First-principles data

Calculations on p-type carriers in Na3Sn2ClF6 in No. 167 with r2SCAN + spin-orbit coupling yield a S (900 K, doping 1e+18 cm⁻³) of 771 uV/K, a S (900 K, doping 1e+19 cm⁻³) of 573 uV/K, a S (900 K, doping 1e+20 cm⁻³) of 374 uV/K and a S (900 K, doping 1e+21 cm⁻³) of 174 uV/K. Calculations on Si3C in No. 44 with PET-OMat-S (machine-learned potential) yield a heat of formation of 0.41 eV per atom. Calculations on La6As2TeS3 in No. 12 with r2SCAN+rVV10 yield a La-5d N(EF) per eV per La atom of 0.59, a La-4f N(EF) per eV per La atom of 0.13, an As-4s N(EF) per eV per As atom of 0.001, an As-4p N(EF) per eV per As atom of 0.090, a Te-5s N(EF) per eV per Te atom of 0.002 and a Te-5p N(EF) per eV per Te atom of 0.063. With r2SCAN, we obtain for YS2 in No. 12 (T = 300 K) a third- to second-order force ratio F3/F2 in percent at classical thermal displacements of 18, a percentage contribution of four-phonon processes to the scattering of heat-carrying phonons of 4 and a percent of lattice heat conduction due to interband phonon tunneling of 2. Calculations on Hf4InAlC2 in No. 164 with r2SCAN yield a plasma frequency ωp of 4.16 eV, a root-mean-square Fermi velocity of 6.70 ×10⁵ m/s, a figure of merit ρ0λ of 19.5 ×10⁻¹⁶ Ω m², a minimum plasma energy ħω_p of 1.97 eV, a max. plasma freq. of 4.91 eV and a ρλ along the most favorable axis of 14.5 ×10⁻¹⁶ Ω m². Calculations on Ba3Si4P6 in No. 11 with r2SCAN shifted to the HSE06 gap yield a calculated blueshift of the absorption onset from the bandgap of 0.90 eV, an energy at which direct absorption first reaches 10 per micrometre of 2.72 eV, an absorption coefficient at 589 nm from direct transitions of 1.9 per μm and a photovoltaic efficiency limit of a 0.5 μm film from direct optical transitions of 12.0 %. Calculations on Cd2HgMgTe4 in No. 25 with r2SCAN yield a directional harmonic mean hole mass ⟨1/mh*⟩⁻¹ of 0.229 m_0. With r2SCAN, we obtain for Y4C7 in No. 14 (T = 600 K) a phonon frequency below which 50% of the heat is carried for a grain size of 100 nm of 77 1/cm and a phonon frequency below which 90% of the heat is carried for a grain size of 100 nm of 210 1/cm. With r2SCAN shifted to the HSE06 gap, we obtain for LaGaOSe2 in No. 29 a calculated blueshift of the absorption onset from the bandgap of 0.40 eV, an energy at which direct absorption first reaches 10 per micrometre of 3.72 eV, an absorption coefficient at 589 nm from direct transitions of 0.00 per μm and a photovoltaic efficiency limit of a 0.5 μm film from direct optical transitions of 4.2 %. Calculations on V4InZnC2 in P-6m2 with PBEsol yield a lowest Γ-point phonon frequency excluding acoustic modes (imaginary reported as negative) of 79.60 1/cm, a phonon-limited basal-plane resistivity at 300 K of 27.71 μΩ-cm, a phonon contribution to the c-axis resistivity at 300 K of 42.36 μΩ-cm, an electron-phonon coupling strength λ of 0.213 and a conduction-electron mean free path at 300 K of 7.586 nm. With r2SCAN, we obtain for the (111) surface of Hf2CuGe4 in Cmcm an electron work function of 4.30 eV. Calculations on CB electrons in C8H6CdCl2N4 in No. 63 with HSE06 + spin-orbit coupling yield a S (600 K, doping 1e+18 cm⁻³) of -734 uV/K, a S (600 K, doping 1e+19 cm⁻³) of -536 uV/K, a S (600 K, doping 1e+20 cm⁻³) of -337 uV/K and a S (600 K, doping 1e+21 cm⁻³) of -132 uV/K. With r2SCAN with HSE06 band edges, we obtain for a TaNi3/GaN(000-1) Schottky junction (remark: this method failed its lab check) an electron injection barrier of 1.34 eV and a hole injection barrier of 1.81 eV. Calculations on CaLa3Mg4 in No. 47 with r2SCAN yield a worst-axis resistivity scaling figure of merit ρ0 × λ of 34.4 ×10⁻¹⁶ Ω m². Calculations on Ag3CuI4 in No. 121 with r2SCAN+rVV10 yield an electron DOS mass mde of 0.19 m_0, a NC (300 K) of 2.1e+18 cm⁻³, an energy offset of the second conduction band from the first of 1.83 eV, a hole effective mass of 0.98 m_0, an effective hole mass for density of states calculations of 2.4 m_0 and an effective DOS Nv (T = 300 K) of 9.3e+19 cm⁻³. Calculations on Cmcm VB(010) on a R-3 Y6WO12(11-20) substrate with r2SCAN+rVV10 (remark: this method failed a lab check: work of separation) yield a work of separation of 1.68 J m⁻². Calculations on Mg14AlSi in No. 187 with r2SCAN yield a cell volume per atom of 21.3 Å³ per atom. With r2SCAN, we obtain for the (100) surface of Zr6ZnSn in Pm-3 (ending in half a plane of Zr over Zr2Sn) an electron work function of 3.36 eV. With PBEsol, we obtain for W2CoCu in Pmm2 a lowest Γ-point phonon frequency excluding acoustic modes (imaginary reported as negative) of 52.12 1/cm. Calculations on NbPt2S5Se in No. 156 with r2SCAN+D3(BJ) (remark: without LO-TO splitting) yield a highest phonon wavenumber at q = 0 (without LO–TO splitting) of 366 1/cm. With r2SCAN+rVV10, we obtain for Pm-3m BaZrO3(100) on a Fm-3m MgO(100) substrate a work of separation of 2.07 J m⁻², a shortest nearest-neighbour distance across the interface of 2.18 Å and an interface dipole of -0.138 eV. With r2SCAN, we obtain for RbBr2F11 in No. 140 an energy above hull (E_hull) of 14 meV/atom, a cohesive energy (E_coh) of 2.25 eV per atom and a ρ_calc of 2.80 g/cm³. With r2SCAN+rVV10, we obtain for the Ti2CCl2/monolayer antimonene junction an energy per unit area to separate the interface into unrelaxed slabs of 0.212 J m⁻², an interfacial separation d_int of 3.64 Å, a work function Φ of the contact of 4.37 eV and a sheet-induced vacuum level shift of 0.0776 eV. Calculations on TaTiC in No. 59 with SCAN+rVV10 yield a calculated energy band gap of 0.00 eV. Calculations on LiCoBr3 in No. 40 with HSE06 yield a calculated min. direct gap of 3.91 eV. Calculations on Se on the Cd site in CdSc2Se4 in No. 227 with HSE06 (remark: further charges may be stable) yield a (2+/0) charge transition level above the VBM of 0.17 eV and a (2+/0) charge transition level below the CBM of 1.19 eV. Calculations on the (001) surface of V2Rh3 in Immm (6.9 Å film) with HSE06 yield a density of states N(E) averaged over approximately EF ± 0.2 eV of 0.906 states/eV per atom. With r2SCAN+rVV10, we obtain for amorphous Ge27Se50Te23 (remark: a learned potential made the glass) a harmonic heat capacity at 100 K of 0.199 kJ/(kg K), a harmonic heat capacity at 150 K of 0.235 kJ/(kg K), a harmonic heat capacity at 200 K of 0.253 kJ/(kg K), a harmonic heat capacity at 250 K of 0.263 kJ/(kg K), a harmonic heat capacity at 300 K of 0.268 kJ/(kg K) and a harmonic heat capacity at 400 K of 0.274 kJ/(kg K). With r2SCAN + spin-orbit coupling, we obtain for CB electrons in Ba2CaP2 in No. 14 a S (300 K, doping 1e+18 cm⁻³) of -562 uV/K, a S (300 K, doping 1e+19 cm⁻³) of -364 uV/K, a S (300 K, doping 1e+20 cm⁻³) of -172 uV/K and a S (300 K, doping 1e+21 cm⁻³) of -38 uV/K. Calculations on Hg2(HF2)F3 in No. 63 with r2SCAN shifted to the HSE06 gap yield an index of refraction along a at a wavelength of 589 nm of 1.61, a refractive index along the b axis at 589 nm of 1.53 and a refractive index along the c axis at 589 nm of 1.61. With HISS, we obtain for the (11-20) facet of LiBaInCl6 in No. 149 (6.6 Å slab) (remark: doubtful: it includes the strain energy of another functional's geometry) a γ_surf of 0.15 J m⁻². When Co2MnSn (Fm-3m) is measured, the volume is 13.57 Å³/atom (diffraction). With r2SCAN, we obtain for Co2MnSn in Fm-3m a cell volume per atom of 13.2 Å³ per atom.